First-principles data

Q: What does CHGNet 0.3.0+D3(BJ) (machine-learned potential) give for rhombohedral NiBr₂ (nickel(II) bromide) (space group R3̄m, No. 166) (+2.4% biaxial strain in (0001), no Poisson relaxation)?
A: The softest optical mode frequency at q = 0 (negative if unstable) is -28.92 cm^-1.

Q: What does MACE-MPA-0 (machine-learned potential) give for ZnSiO3 (space group R32)?
A: The softest optical mode frequency at q = 0 (negative if unstable) is 72.81 cm^-1.

Task: estimate the GFN1-xTB (tight binding) result for cubic Ti₃NbN₄ (space group Pm3̄m, No. 221).
Answer: softest optical mode frequency at q = 0 (negative if unstable) 151.9 cm^-1

Q: What does PET-MAD-S 1.6 (machine-learned potential) give for hexagonal close-packed lutetium (P = 4 GPa)?
A: The softest optical mode frequency at q = 0 (negative if unstable) is 56.35 cm^-1.

Task: estimate the CHGNet 0.3.0 (machine-learned potential) result for delta-TiH2 (space group Fm-3m).
Answer: softest optical mode frequency at q = 0 (negative if unstable) 599.8 cm^-1

Q: What does MACE-MPA-0 (machine-learned potential) give for trigonal B₂AlP₂As (space group P3m1, No. 156) (remark: doubtful: it relaxed to a cell whose proportions differ from the given one's by over 8%)?
A: The softest optical mode frequency at q = 0 (negative if unstable) is 73.11 cm^-1.

Q: What does PBEsol give for cubic NbWMo₂ (space group Fm3̄m, No. 225)?
A: The softest optical mode frequency at q = 0 (negative if unstable) is 187.9 cm^-1 and the electron mean free path at 300 K is 16.13 nm.

Task: estimate the MACE-MPA-0 (machine-learned potential) result for A15 V3Pt (space group Pm-3n).
Answer: softest optical mode frequency at q = 0 (negative if unstable) 75.80 cm^-1

Q: What does r2SCAN+rVV10 give for akimotoite (magnesium metasilicate) (space group R3̄, No. 148)?
A: The softest optical mode frequency at q = 0 (negative if unstable) is 293.5 cm^-1.

Task: estimate the MACE-MPA-0+D3(BJ) (machine-learned potential) result for tetragonal In₅P₄As (space group I4̄m2, No. 119).
Answer: softest optical mode frequency at q = 0 (negative if unstable) 49.14 cm^-1

Q: What does PBEsol give for anduoite (ruthenium diarsenide)?
A: The softest optical mode frequency at q = 0 (negative if unstable) is 128.6 cm^-1, the isotropic average of the lattice thermal conductivity tensor at 300 K is 35.68 W/(m K) and the directionally averaged lattice thermal conductivity at 300 K without isotope scattering is 38.14 W/(m K).
Measurements on it find a thermal conductivity of 16 W/(m K) (polycrystal, 295 K, laser flash).

Q: What does PET-OMAD-S (machine-learned potential) give for rhombohedral LuBS₃ (space group R3̄c, No. 167)?
A: The softest optical mode frequency at q = 0 (negative if unstable) is 20.78 cm^-1.

Q: What does SevenNet-l3i5 (machine-learned potential) give for hexagonal ScCdGe (space group P6₃mc, No. 186)?
A: The softest optical mode frequency at q = 0 (negative if unstable) is 86.03 cm^-1.

Q: What does PBE+D3(BJ) give for CdZnS2 (space group P-4m2) (+1.2% biaxial strain in the (001) plane)?
A: The softest optical mode frequency at q = 0 (negative if unstable) is 54.65 cm^-1.

Task: estimate the MACE-MPA-0 (machine-learned potential) result for hexagonal Li₂CGe (space group P6₃/mmc, No. 194).
Answer: softest optical mode frequency at q = 0 (negative if unstable) 34.52 cm^-1

Task: estimate the PBEsol result for tetragonal IrCu (space group P4/mmm, No. 123).
Answer: softest optical mode frequency at q = 0 (negative if unstable) 175.4 cm^-1, phonon contribution to the basal-plane electrical resistivity at 300 K 13.56 μΩ cm, phonon contribution to the c-axis resistivity at 300 K 17.42 μΩ cm, electron-phonon coupling strength λ 0.619 and electron mean free path at 300 K 3.587 nm